First-principles data

Within r²SCAN, KFe2As2 [I4/mmm, #139] is found to have a net magnetization of 0.0 μ_B/atom. In2SeS [P-6m2, #187] (under uniaxial strain of -1.5% in the [11-20] direction, other dimensions fixed) was studied in HSE, where its computed minimum vertical band gap equals 1.246 eV. Within r²SCAN+rVV10, Lu2TaN3I2 [R3m] is found to have a mass density of 8.77 g cm⁻³, an E_compound − E_competing phases of 77 meV/atom, a cohesive energy of 5.96 eV per atom and a density of states at the Fermi level of 0.20 per eV per atom. Within r²SCAN+rVV10, Cs3LiAg2Te3 [Cmcm, #63] is found to have a lowest zone-centre optical mode frequency of 35 cm⁻¹ and a maximum zone-center phonon frequency with LO-TO splitting of 348 cm⁻¹. Li4SeS [R-3m] (1 + 1 superlattice) was studied in GGA-PBEsol, where its enthalpy of formation equals -1.3 eV per atom. Within r²SCAN+U, MnRuO4 [P2/c, #13] is found to have a mass density of 6.14 g cm⁻³, an E_compound − E_competing phases of 20 meV/atom and a density of states at the Fermi level of 0.24 per eV per atom. Within GGA-PBEsol, cubic tantalum carbide (biaxially strained by +1.6% in the (001) plane, cell otherwise fixed) is found to have a mean nearest-neighbor separation of 2.220 Å, a shortest C nearest-neighbour distance of 2.220 Å and a longest center-to-vertex distance in the C coordination polyhedron of 2.255 Å. Within r²SCAN, W2ReAlSi5 [I4mm, #107] is found to have a cell volume per atom of 13 Å3/atom. Within r²SCAN, Ba2YAsO6 [Fm-3m] is found to have a mass density of 6.45 g cm⁻³, an E_compound − E_competing phases of 54 meV/atom and a cohesive energy of 5.65 eV per atom. indium phosphide was studied in GGA-PBEsol, where its κl,avg (300 K) equals 64.08 W/mK and its average κL at 300 K (isotopically pure) equals 64.76 W/mK. Measurements on it find a thermal conductivity of 0.7 W/(cm K) (zincblende, 300 K). β-tin (under 1 GPa) was studied in MACE-MPA-0 (machine-learned potential), where its lowest optical-branch frequency at the BZ center (negative for an imaginary mode) equals 48.94 cm⁻¹. Within r²SCAN, potassium azide [C2/m, #12] (remark: without LO-TO splitting) is found to have a highest Γ-point phonon frequency of 2142 cm⁻¹. As measured, KN3 (I4/mcm) has a highest zone-centre phonon of 2002 cm⁻¹ (infrared). alpha-Ti [P63/mmc] (-2.4% biaxial strain in the (0001) plane) was studied in GFN1-xTB (tight binding), where its lowest optical-branch frequency at the BZ center (negative for an imaginary mode) equals 147.9 cm⁻¹. TaW2 [I4/mmm] (on the lattice of TaNi2) was studied in GGA-PBE (remark: without LO-TO splitting), where its highest Γ-point phonon frequency equals 287 cm⁻¹. sodium carbonate [C2/m, #12] was studied in HSE, where its computed direct band gap equals 5.83 eV, its mass density equals 2.54 g cm⁻³ and its E_compound − E_competing phases equals -228 meV/atom. As measured, it has a density of 2.53 g/cm³ (293 to 298 K). NiAgCu2 [P4/mmm, #123] was studied in MACE-MPA-0 (machine-learned potential), where its enthalpy of formation equals 0.1 eV per atom. germylrubidium [P21/m, #11] was studied in G0W0 with the Bethe-Salpeter equation (from r²SCAN), where its lowest direct excitonic transition energy from G₀W₀ and the Bethe–Salpeter equation equals 3.95 eV and its computed binding energy of the exciton associated with the optical gap equals 0.61 eV. Within r²SCAN, Sr2FeP2 [Ibam, #72] is found to have a cell volume per atom of 25 Å3/atom. Within GGA-PBE, Cs12Au2S5 [Imm2, #44] is found to have a cell volume per atom of 52 Å3/atom. Within GLLB-SC, rock-salt calcium sulfide [Fm-3m, #225] ((001) biaxial strain, ε = +1.5%) is found to have a computed band-gap energy of 4.6 eV. Experiment gives unstrained CaS (NaCl type, Fm-3m) a band gap of 4.43 eV (single crystal, 2 K, indirect, X conduction band to Gamma valence band). Within r²SCAN, GaAlSb2 [P-4m2, #115] is found to have a net magnetization of 0.0 μ_B/atom. Sr2NiPtO6 [C2/m, #12] was studied in r²SCAN, where its net magnetization equals 0.4 μ_B/atom. NaNbTeS [P-3m1, #164] was studied in r²SCAN, where its net magnetization equals 0.0 μ_B/atom. BaSbO2Br [Cmcm, #63] was studied in r²SCAN, where its cell volume per atom equals 22 Å3/atom.